{"formula": "monoclinic LiMo2O4", "sg": "C2/c", "xc": "r2SCAN+U", "n-type DOS effective mass [m0]": 13, "Nc at 300 K [cm⁻³]": 1.1e+21, "energy offset of the next same-spin conduction band [eV]": 0.00, "effective mass of a hole (m*h) [m0]": 4.2, "DOS effective mass m*_DOS (holes) [m0]": 6.7, "valence-band effective DOS at 300 K [cm⁻³]": 4.3e+20}
{"formula": "CaMg2FeH8", "sg": "P-3m1", "xc": "r²SCAN", "n-type DOS effective mass [m0]": 1.8, "Nc at 300 K [cm⁻³]": 6.1e+19, "CB1–CB2 separation [eV]": 1.14, "effective mass of a hole (m*h) [m0]": 9.0, "DOS effective mass m*_DOS (holes) [m0]": 18, "valence-band effective DOS at 300 K [cm⁻³]": 2e+21}
{"formula": "orthorhombic CaInI3", "sg": "Cmcm", "xc": "r2SCAN+rVV10", "volume per atom [Å³/atom]": 38.9}
{"formula": "rhombohedral CaPuO4(11-20) slab", "sg": "R-3m", "case": "d_slab = 5.8 Å", "xc": "r²SCAN", "magnetization M [μB/atom]": 0.33}
{"formula": "trigonal KScPuCl6", "sg": "P-31c", "xc": "r2SCAN+U", "depth of the opposite-spin VBM below the overall VBM [eV]": 4.52, "E_CBM(opposite spin) − E_CBM [eV]": 0.22}
{"formula": "tetragonal TmCr2Si2", "sg": "I4/mmm", "xc": "r²SCAN", "orbital-resolved DOS at EF for Tm 5d (eV⁻¹ per Tm atom)": 0.40, "orbital-resolved DOS at EF for Cr 3d (eV⁻¹ per Cr atom)": 0.58, "orbital-resolved DOS at EF for Si 3p (eV⁻¹ per Si atom)": 0.19}
{"formula": "monoclinic Re2SbO6", "sg": "C2/c", "xc": "r2SCAN+SOC", "remark": "The undoped crystal's own electrons and holes change the coefficient by 10 μV/K or more up to 10²¹ per cm³ at 300 K, up to 10²¹ at 600 K and up to 10²¹ at 900 K, and the second set's often at heavier doping and lower temperature too. Those values, of which some even have their sign reversed, hang on the overlap, and on giving electrons and holes the same relaxation time. r2SCAN can close a real gap. HSE06 gives these bands no gap", "Seebeck coefficient α at 300 K without doping [uV/K]": -9, "Seebeck coefficient α at 600 K without doping [uV/K]": -14, "Seebeck coefficient α at 900 K without doping [uV/K]": -14}
{"formula": "RbLaCr2O8", "sg": "P4/nnc", "xc": "r2SCAN shifted to the HSE06 gap", "n(E ⊥ c) at 589 nm": 2.14, "refractive index along the c axis at 589 nm": 2.13}
{"formula": "orthorhombic MoCr2", "sg": "Cmcm", "xc": "r²SCAN", "ρλ product along the least favorable axis [×10⁻¹⁶ Ω m²]": 28.9}
{"formula": "triclinic Sb6O5F8", "sg": "P1", "xc": "r2SCAN+rVV10", "K0 [GPa]": 18}
{"formula": "Cd0.4375Zn0.5625S/ZnSe heterojunction on ZnSe(001)", "xc": "HSE06+SOC", "conduction band offset Ec(second layer) − Ec(first layer) [eV]": 0.318, "valence band offset Ev(first layer) − Ev(second layer) [eV]": -0.596, "computed energy gap of the first layer [eV]": 2.60, "computed energy gap of the second layer [eV]": 2.32}
{"formula": "tetragonal Sc2CoZn", "sg": "P4/mmm", "xc": "r²SCAN", "Drude plasma frequency [eV]": 4.07, "rms band velocity at the Fermi level [×10⁵ m/s]": 4.60, "ρλ [×10⁻¹⁶ Ω m²]": 14.4, "minimum unscreened plasma frequency [eV]": 2.72, "ħω_p (max) [eV]": 4.60, "resistivity scaling figure of merit ρλ for the best axis [×10⁻¹⁶ Ω m²]": 11.6}
{"formula": "rhombohedral BaAg2Zn", "sg": "R-3m", "xc": "GGA-PBEsol", "volume per atom [Å³/atom]": 25.3}
{"formula": "LaSi on top of GaAs(001)", "xc": "r²SCAN", "interface energy [J m⁻²]": -1.15}
{"formula": "rhombohedral AcScO3", "sg": "R-3c", "xc": "r2SCAN+rVV10", "magnetization M [μB/atom]": 0.00}
{"formula": "film of CuInSe2(110) on ZnSnAs2(110)", "xc": "r2SCAN+rVV10 with HSE06 band edges", "valence band offset Ev(film) − Ev(substrate) [eV]": -0.342, "conduction band offset Ec(film) − Ec(substrate) [eV]": -0.244}
{"formula": "monoclinic Ba2In(OH)7", "sg": "C2/c", "xc": "r²SCAN", "energy above hull (E_hull) [meV per atom]": 0.0, "E_coh [eV per atom]": 4.23, "D_calc [g/cm3]": 4.28}
{"formula": "hexagonal Hf5PdSb3", "sg": "P6_3/mcm", "xc": "r²SCAN", "CIE 1976 lightness": 78, "color coordinate a*": -1, "b*": 7, "chroma in the CIE L*a*b* colour space": 7}
{"formula": "orthorhombic Ru5CuAl6", "sg": "Cmmm", "xc": "PET-OMat-S (machine-learned potential)", "K0 [GPa]": 180}
{"formula": "rhombohedral ZnInGaO4", "sg": "R3m", "case": "point defect Na(i)", "xc": "r2SCAN with HSE06 band edges", "E_CBM - E(0/1+) [eV]": 0.03}
{"formula": "orthorhombic BaSnS2", "sg": "Pmc2_1", "xc": "r2SCAN+SOC", "r2SCAN band gap with spin-orbit coupling [eV]": 0.93, "lab value": "BaSnS2 (monoclinic, P21/c): band gap = 2.4 eV"}
{"formula": "tetragonal Y4Se7", "sg": "P-42m", "xc": "r²SCAN", "⟨q_Bader⟩(Y) [e]": 1.94, "⟨q_Bader⟩(Se) [e]": -1.11}
{"formula": "LaScO3(010) (orthorhombic perovskite structure) covered by W(110)", "xc": "r2SCAN+rVV10", "remark": "this method failed a lab check: a work of adhesion's change between two substrates", "θc [deg]": 121}
{"formula": "tetragonal Cd3BeTe4", "sg": "I-42m", "xc": "HSEsol", "formation enthalpy [eV per atom]": -0.51}
{"formula": "LiHSO4", "sg": "P21/c", "case": "electrons", "xc": "HSE06+SOC", "peak thermoelectric power factor per relaxation time at 300 K [×10¹⁰ W/(m K² s)]": 3.2, "peak thermoelectric power factor per relaxation time at 600 K [×10¹⁰ W/(m K² s)]": 8.9, "peak thermoelectric power factor per relaxation time at 900 K [×10¹⁰ W/(m K² s)]": 16}
{"formula": "monoclinic Tl2CeGeS4", "sg": "P2/m", "xc": "r2SCAN+rVV10", "minimum cerium–sulfur bond distance d_min [angstrom]": 2.69, "minimum germanium–sulfur bond distance d_min [angstrom]": 2.70, "minimum thallium–sulfur bond distance d_min [angstrom]": 3.19}
{"formula": "bixbyite In2O3", "sg": "Ia-3", "xc": "r²SCAN", "pressure derivative of the highest mode frequency [cm-1/GPa]": 5.5, "γi of the highest-frequency mode": 1.49, "smallest Gruneisen parameter of phonon modes at 50 cm-1 and above": -0.6, "volumetric elastic modulus [GPa]": 169, "lab value": "bulk modulus = 184 GPa (powder, synchrotron XRD in diamond anvil cell at room temperature)"}
{"formula": "triclinic Ca2ZrTiSi2O10", "sg": "P-1", "case": "point defect P(Si)", "xc": "r2SCAN with HSE06 band edges", "remark": "further charges may be stable", "E(0/1+) - E_VBM [eV]": 3.85, "E_CBM - E(0/1+) [eV]": 1.17}
{"formula": "tetragonal In4GaP5", "sg": "I-4", "xc": "r²SCAN", "me* [m0]": 0.08}
{"formula": "monoclinic BaSe2F10", "sg": "C2/c", "xc": "r2SCAN+rVV10", "energy above hull (E_hull) [meV per atom]": 0.0, "E_coh [eV per atom]": 3.69, "D_calc [g/cm3]": 4.46}
{"formula": "orthorhombic CH4N2Se", "sg": "Pmc2_1", "case": "+5.4% [100]/[001] shear strain", "xc": "HSE06+BSE", "EB of the lowest-lying direct exciton [eV]": 1.045, "optical gap (lowest bright exciton) [eV]": 3.406, "refractive index at 589 nm including excitonic effects": 2.050}
{"formula": "tetragonal Pt3Ge", "sg": "I4/mcm", "xc": "HSE06+SOC", "thermoelectric power of the undoped crystal parallel to the a axis at 300 K [uV/K]": 57, "thermoelectric power of the undoped crystal parallel to the a axis at 600 K [uV/K]": 32, "thermoelectric power of the undoped crystal parallel to the a axis at 900 K [uV/K]": 14, "intrinsic Seebeck coefficient along the c axis at 300 K [uV/K]": 40, "intrinsic Seebeck coefficient along the c axis at 600 K [uV/K]": 44, "intrinsic Seebeck coefficient along the c axis at 900 K [uV/K]": 40}